Computed values

At the r2SCAN level, hexagonal Ta2MgB6 in P6/mmm shows a K_0 of 265 GPa.

At the PBEsol level, monoclinic Sr6SeTe5 in C2/m shows a lowest Γ-point phonon frequency excluding acoustic modes (imaginary reported as negative) of 61.76 cm-1, an orientationally averaged electronic relative permittivity ε_r,∞ of 6.101, a lattice thermal conductivity at room temperature, averaged over x, y and z of 5.154 W/(m·K), an isotropic average of the lattice thermal conductivity tensor at room temperature in the absence of isotopic disorder of 5.250 W/(m·K) and a static refractive index n(0) averaged over directions of 2.470.

At the PBEsol level, monoclinic Ga4InCu2 in C2/m shows a calculated band-gap energy of 0.00 eV.

According to HSE06+BSE, orthorhombic ordered Mg0.6Cd0.4O in Immm (constrained to the Mg3Zn2O5 lattice) has an E_b^exc of the direct-exciton ground state of 0.488 eV and a refractive index n at 589 nm with electron-hole interaction of 1.982.

According to r²SCAN+rVV10, 6H-CdI2 in P3m1 (remark: without LO-TO splitting) has a highest phonon wavenumber at q = 0 (without LO–TO splitting) of 150 cm-1.

At the HSE06 level, Li on Ca's site in Ca2Sb2S5 in P21/c (site 4e at 0.11 0.22 0.31) (remark: further charges may be stable) shows a transition level (+1/−1) above E_v of 0.11 eV and a transition level (+1/−1) below E_c of 2.03 eV.

According to r²SCAN+U+rVV10, RbV2Br6 in C2/m has a relative change in magnetic moment per unit volumetric strain, (dM/M)/(dV/V) of 0.05 and a K of 17.0 GPa.

At the HSE06 with spin–orbit coupling level, p-type transport in tetragonal Ti2GeO6 in P42/mnm shows a peak thermoelectric power factor per relaxation time at room temperature of 5.6 ×10¹⁰ W/(m K² s), a peak thermoelectric power factor per relaxation time at 600 K of 15 ×10¹⁰ W/(m K² s) and a peak thermoelectric power factor per relaxation time at 900 K of 26 ×10¹⁰ W/(m K² s).

At the HSE06 with spin–orbit coupling level, an AlN/Al0.125Ga0.875N heterostructure, (0001) orientation, at the in-plane lattice constant of AlN shows a conduction-band edge of Al0.125Ga0.875N above that of AlN of -1.284 eV, a calculated energy gap of AlN of 5.636 eV and a calculated energy gap of Al0.125Ga0.875N of 3.584 eV.

Experimentally, MoSSe (P3m1) has a band gap of 1.96 eV (film, 1 layer, 13 K, scanning tunnelling spectroscopy). At the HSE06+D3(BJ) level, bulk Janus 3R-MoSSe shows a calculated band-gap energy of 1.35 eV.

According to r²SCAN with HSE06 band edges, Hf on the Ta site in B-Ta2O5 has an unpaired electron number in the q = +1 state of 0.00, an unpaired electron number in the q = 0 state of 1 and an unpaired electron number in the q = -1 state of 0.00.

According to r2SCAN, monoclinic In2IrSr6 in P21/c has a mean Sr Bader volume of 28.5 Å³, a mean Ir Bader volume of 45.9 Å³ and a mean In Bader volume of 75.6 Å³.

According to r2SCAN, cubic ordered Ga0.25Al0.75P in P-43m has an effective mass of electrons of 0.59 mₑ.

According to r²SCAN+rVV10, triclinic C24H18N6O2 in P-1 has a m_h* at 21° from [1−10] of 1.9 mₑ, a m_h* at 29° from [111] of 5.1 mₑ and a m_h* at 8° from [11−1] of 11 mₑ.

At the r2SCAN level, the (001) surface of Hf3ZrO8 in I-42m (ending in 2 O over 2 Hf, from the bulk band edges) shows a surface electron affinity (EA) of 3.30 eV.

At the r²SCAN+U+rVV10 level, monoclinic Mn2TlLiCl6 in C2/c shows a volume of 27.3 Å3/atom.